DFT results

| crystal | space group | case | method | remark | result | experiment |
|---|---|---|---|---|---|---|
| příbramite (CuSbSe2) | Pnma | - | r²SCAN+rVV10 | - | distance to the convex hull 0.0 meV atom⁻¹; E_coh 3.33 eV per atom; crystallographic density Dx 6.06 g cm⁻³; DFT+SOC formation energy -0.241 eV per atom | formation enthalpy -98.49 kJ/mol, or -0.2552 eV/atom (powder, 298 K, EMF) |
| SiSe2 (silicon diselenide) | Ibam | under 4 GPa pressure | HSE06+D3 | - | minimum optical phonon frequency ω_min at the Γ point (imaginary modes negative) 78.39 1/cm | - |
| ScMn2Pt9 | P4/mmm | - | DFT-r2SCAN | - | Vzz(Sc) -0.15 ×10²¹ V/m²; ηQ(Sc) 0.00; magnitude of CQ(Sc) 0.788 MHz; highest pure quadrupole resonance frequency of scandium 0.169 MHz | - |
| NiRhP | P4/nmm | - | DFT-r2SCAN | - | temperature coefficient of resistance (TCR) at room temperature 0.37 % per K; electrical resistivity at 77 K 3.2 μΩ·cm; lowest 8 nm nanowire resistivity among the three axes at room temperature 60 μΩ·cm; 300 K current-weighted mean free path of conduction electrons 17 nm; Drude lifetime τD at room temperature 25 fs; electronic thermal conductivity κe at room temperature estimated using the Wiedemann-Franz law 38 W/mK | - |
| RbBS2 | R-3c | electrons | HSE06 + SOC | - | Seebeck coefficient S at T = 600 K and doping concentration 1e+18 cm⁻³ -748 μV/K; Seebeck coefficient S at T = 600 K and doping concentration 1e+19 cm⁻³ -550 μV/K; Seebeck coefficient S at T = 600 K and doping concentration 1e+20 cm⁻³ -351 μV/K; Seebeck coefficient S at T = 600 K and doping concentration 1e+21 cm⁻³ -149 μV/K | - |
| C4H14Br2N2O | C2/c | - | r²SCAN+rVV10 | - | formation enthalpy -0.41 eV per atom | - |
| Tm3Pt4 | R-3 | - | DFT-r2SCAN | - | Tm 5d orbital occupancy per atom 2.0; DOS-weighted average of E − EF over occupied Tm 5d states -3.32 eV; Pt 5d orbital occupancy per atom 9.0; DOS-weighted average of E − EF over occupied Pt 5d states -3.38 eV | - |
| La2Au3Zn6 | P-62m | - | DFT-r2SCAN | - | ρλ figure of merit along the worst transport axis 27.5 ×10⁻¹⁶ Ω m² | - |
| PrSmBr5 | P2_1/m | - | r²SCAN+rVV10 | 4f levels left out | distance to the convex hull 0.0 meV atom⁻¹; crystallographic density Dx 5.40 g cm⁻³; μ_net without 4f moments 0.00 μB per formula unit | - |
| L12 Ni3Sn | - | - | DFT (LDA) | - | calculated band gap Eg 0.00 eV | Ni3Sn (P63/mmc): band gap 0 eV (metallic, no gap) |
| Al2CTe | I-42d | - | G0W0 with the Wannier-Mott model (from r²SCAN) | with the binding by the Wannier-Mott model | calculated G0W0+BSE optical gap 1.68 eV | - |
| Cs5AuO2Te | P4/mmm | - | DFT-r2SCAN | - | calculated band gap Eg 1.39 eV | - |
| tetragonal Heusler Rh2FeSn | - | - | DFT-r2SCAN | - | crystallographic density Dx 10.56 g cm⁻³; signed distance to the hull of all other phases (positive above) -19 meV atom⁻¹; DOS at EF 0.26 per eV per atom | - |
| Sc4SiSe3 | I4/mmm | uniaxial ε_[100] = +2%, ε⊥ = 0 | PET-OMAD-S (machine-learned potential) | - | ΔE vs. the undeformed cell 4.746 meV atom⁻¹; uniaxial stress (+ tensile, − compressive) 3.697 GPa | - |
| BaLaAlHfO6 | R3 | - | DFT-r2SCAN | - | formation enthalpy -3.55 eV per atom | - |
| K2TaAlO6 | Fm-3m | uniaxial [001] strain of -3% | DFT (LDA) | - | mean density of states in a window of roughly ±0.2 eV centred on EF 0.595 states/eV per atom | - |